Calculated properties

According to r2SCAN, V3P (I-4) has a reflectance (450 nm) of 56 %, a reflectance (550 nm) of 59 %, a reflectance (633 nm) of 60 % and a reflectance (650 nm) of 60 %. According to r2SCAN+rVV10 with HSE06 band edges, V_Mg in ordered MgTe0.25Se0.5S0.25 (P-4m2) (2g site at (0, 0.5, 0.15), under growth conditions most favorable to the defect) has a formation energy with Fermi level at valence band top (charge +2) of 1.70 eV, a formation energy with Fermi level at valence band top (charge -1) of 2.71 eV and a formation energy with Fermi level at valence band top (charge -2) of 4.82 eV. According to r2SCAN, Pd5CuGa6 (Cmmm) has a resistivity times mean free path along worst axis of 13.4 ×10⁻¹⁶ Ω m². According to HSE06, P_Si in a-Si3N4 (arithmetic mean over sites) (remark: this method failed its lab check in oxides; a learned potential made the glass) has a transition level above valence band (0/-1) of 2.69 eV, a transition level below conduction band (0/-1) of 1.52 eV, a transition level above valence band (+1/-1) of 2.70 eV and a transition level below conduction band (+1/-1) of 1.51 eV. At the r2SCAN level, CuSe (copper monoselenide) (P6_3mc) shows an interband ε2 (0.5 eV) of 20, an interband ε2 (0.75 eV) of 21, an interband ε2 (1 eV) of 15, an interband ε2 (1.25 eV) of 13, an interband ε2 (1.5 eV) of 7.3 and an interband ε2 (2 eV) of 0.99. According to r2SCAN+rVV10, C18H20N4O8 (P-1) has a mean Bader charge (C) of 0.55 e, a mean Bader charge (H) of 0.28 e, a mean Bader charge (O) of -1.26 e and a mean Bader charge (N) of -1.36 e. At the r2SCAN with HSE06 band edges level, Al on Zr's site in CaZrV2O8 (I-4m2) shows a zero phonon line (electron capture at charge 0) of 2.94 eV, a relaxation energy (electron capture at charge 0) of 1.16 eV, a mean phonon energy (electron capture at charge 0) of 62 meV, a classical barrier to nonradiative capture (electron capture at charge 0) of 0.68 eV, an emission peak if radiative (electron capture at charge 0) of 1.78 eV and an emission width at 300 K (electron capture at charge 0) of 0.69 eV. According to r2SCAN, ZrCo2Ni (Cmcm) has an electrons per atom (filled shells, Zr 4d) of 3.3, a band centre from the Fermi level (filled shells, Zr 4d) of -2.72 eV, an electrons per atom (filled shells, Co 3d) of 7.8, a band centre from the Fermi level (filled shells, Co 3d) of -2.28 eV, an electrons per atom (filled shells, Ni 3d) of 8.8 and a band centre from the Fermi level (filled shells, Ni 3d) of -2.10 eV. At the BLYP level, TaMoB (Cmcm) shows a density of states within about 0.2 eV of the Fermi level of 0.383 states/eV per atom. At the r2SCAN level, LaCu2B2C (I4/mmm) shows a calculated band gap of 0.00 eV. According to r2SCAN, CaAu2Si2 (P4/nmm) has a states at the Fermi level of 0.33 per eV per atom. According to r2SCAN, Fr2AmF6 (P-3m1) has a magnetic moment of 0.56 μB/atom. According to HISS+SOC, O_Se in stannite-type copper cadmium tin selenide (on 1 of 16 sublattice sites) has a calculated widest gap near the Fermi level of 0.778 eV and a calculated gap between filled and empty levels of 0.778 eV. Measurements on undoped Cu2CdSnSe4 (I-42m) find a band gap of 0.89 eV. At the r2SCAN+rVV10 level, the Sr2CaBi2 (0001) surface (P-3m1) (terminated by Sr over Bi, from the bulk band edges) shows a surface electron affinity of 2.39 eV. According to r2SCAN, BeSeO3·H2O (P2_12_12_1) has an isochoric specific heat at 298 K of 0.730 J/(g K). According to r2SCAN, YHfZn4 (Pmmm) has a shear modulus of 59.1 GPa, a Young's modulus of 147 GPa, a Poisson ratio of 0.24, a density of 8.13 g/cm³, a hydrostatic bulk modulus of 93.5 GPa and a universal anisotropy index of 0.43. At the r2SCAN level, AgMg2BO4 (I-42m) shows a volume of 10.5 Å³/atom. At the HSE06 level, AuIn2SnBi (P3m1) (remark: doubtful: it includes the strain energy of another functional's geometry) shows a formation energy of -0.02 eV/atom. According to AMSET (on r2SCAN's bands), Na4SnS4 (sodium tetrathiostannate) (P-42_1c) has a mobility of electrons in the cell of 37.9 cm²/(V s) and a mobility of holes in the cell of 4.5 cm²/(V s). According to r2SCAN+rVV10, a-HfZrAlTaOx (Hf:Zr:Al:Ta = 44:32:16:8) (remark: a learned potential made the glass; this method failed its lab check; its conductivities tend to be low) has a Allen-Feldman thermal conductivity (100 K) of 0.402 W/(m K), a Allen-Feldman thermal conductivity (150 K) of 0.576 W/(m K), a Allen-Feldman thermal conductivity (200 K) of 0.708 W/(m K), a Allen-Feldman thermal conductivity (250 K) of 0.805 W/(m K), a Allen-Feldman thermal conductivity (400 K) of 0.963 W/(m K) and a Allen-Feldman thermal conductivity (500 K) of 1.01 W/(m K). According to r2SCAN, BAs3N (P1) has a density of 3.58 g/cm³ and a cohesive energy of 4.44 eV/atom. At the HISS level, RaS2 (C2/c) ((001) biaxial strain, ε = -1.6%) shows a lowest optical phonon at the zone centre (negative if imaginary) of 52.29 cm⁻¹. According to PET-MAD-S 1.6 (machine-learned potential), Sn3Pb5S2Se4Te2 (I4/mmm) (remark: doubtful: the cell and its end members may not have kept one structure) has an energy of mixing from Sn4SSe2Te and Pb4SSe2Te in the P4/mmm structure of 8.472 meV/atom. At the r2SCAN+rVV10 level, SeF (P1) shows a highest phonon frequency of 696 cm-1 and a highest longitudinal phonon frequency at gamma of 696 cm-1. At the r2SCAN level, MgPt on amorphous ZrO2 (remark: a learned potential made the glass; this method failed a lab check: effective work function on HfO₂) shows an effective work function of 3.882 eV. At the GAM level, ordered Sc0.2In0.6Al0.2N (Imm2) ((001) biaxial strain, ε = +3%) shows a volume of 15.1 Å³/atom. At the r2SCAN level, ordered In0.2Ga0.4Al0.4P (I-4m2) shows an electron effective mass of 0.31 m_e. According to r2SCAN and r2SCAN+rVV10, fluorite-type SrCl2 (Fm-3m) has a static dielectric constant of 7.0. Experimentally, it has a static permittivity of 9.19 (298 K). According to r2SCAN+rVV10, amorphous Hf57W38La5 oxide (remark: a learned potential made the glass) has a density of 7.52 g/cm³. At the r2SCAN level, Sr3WN4 (Pbca) shows a field gradient Vzz (W) of 7.55 ×10²¹ V/m² and a field gradient's asymmetry (W) of 0.97. According to LDA, LuGeNO2 (Imma) (at the lattice parameters of LaGeNO2) has a calculated band gap of 0.75 eV. At the DD-RSH-CAM with spin-orbit coupling level, Be2SnGeP4 (I-4) shows a calculated excess of the least direct gap over the band gap by DD-RSH-CAM of 0.16 eV.